First-principles data

Crystal & Symmetry & experiment & Theory & Remark & Result \\
\hline
C$_4$H$_{17}$N$_8$O$_4$PS$_2$ & P$\bar{1}$ & - & r2SCAN+rVV10 shifted to the HSE06 gap & - & direct absorption onset at α = 1 μm⁻¹ 4.38 eV; calculated absorption onset relative to the band gap 0.19 eV; direct absorption onset at α = 10 μm⁻¹ 4.81 eV; α at 589 nm (direct transitions only) 0.00 per μm; η$_{max}$ of an ideal 0.5 μm thick solar cell (direct transitions only) 0.0 % \\
K$_5$CmMo$_4$O$_{16}$ & P2/m & - & r2SCAN & - & electron effective mass along the b axis 1.6 m_e; electron effective mass at 3° from the a axis 6.6 m_e; m$_e$* at 3° from the ab-plane normal 41 m_e \\
Ge3SbO4F3 & R3 & - & rev-vdW-DF2 & - & heat of formation -1.62 eV per atom \\
Pd & Cmcm & - & PBEsol & - & density of states within about 0.4 eV of the Fermi energy 1.805 states/eV per atom \\
magnesium palladium gold antimonide Mg$_2$Pd$_4$AuSb & R$\bar{3}$m & - & r2SCAN & - & hyperbolic bandwidth 0.00 eV; avg. Im ε$_{inter}$ for λ from 800 to 2500 nm 27 \\
Ca-Pt-Au compound Ca$_8$Pt$_2$Au$_3$ & Cmmm & - & r2SCAN & - & stiffness coefficient c$_{44}$ 10.1 GPa; stiffness coefficient c$_{55}$ 30.3 GPa; stiffness coefficient c$_{66}$ 9.9 GPa \\
Sc-Ag-Zn compound Sc$_4$Ag$_3$Zn & P4/mmm & - & r2SCAN & - & main component V$_{zz}$ of the EFG tensor at Zn 0.47 ×10²¹ V/m²; Zn quadrupolar asymmetry parameter η$_Q$ 0.00; magnitude of the Zn quadrupole coupling constant 1.37 MHz; highest nuclear quadrupole resonance frequency of zinc 0.412 MHz \\
cesium rubidium iridium oxide Cs$_3$Rb$_2$IrO$_6$ & C2/m & - & HSE06 & - & calculated E$_g$^dir 1.00 eV \\
CsCu3S2 & P-3m1 & - & r2SCAN+rVV10 & - & u$_{rms}$,∥c(Cs, 298 K) 0.170 Å; Cs RMS displacement ⊥ c at 298 K 0.161 Å; u$_{rms}$,∥c(Cu, 298 K) 0.170 Å; Cu RMS displacement ⊥ c at 298 K 0.149 Å; u$_{rms}$,∥c(S, 298 K) 0.152 Å; S RMS displacement ⊥ c at 298 K 0.154 Å \\
crystalline AlV/HfO$_2$ gate stack, with 4.5 O/nm² at the interface & - & - & r2SCAN & a learned potential made the glass & work function of the metal surface exposed by separating the interface 4.552 eV; work of adhesion W$_{ad}$ for rigid separation 2.734 J m-2 \\
tin tantalum oxide SnTa$_2$O$_6$ & C2/c & SnTa2O6 (Cc): volume = 12.85 Å³/atom (diffraction) & HISS+SOC & - & volume 12.8 Å3/atom \\
Pt-Zn compound PtZn$_8$ & I4/mmm & - & r2SCAN & - & volume 14.0 Å3/atom \\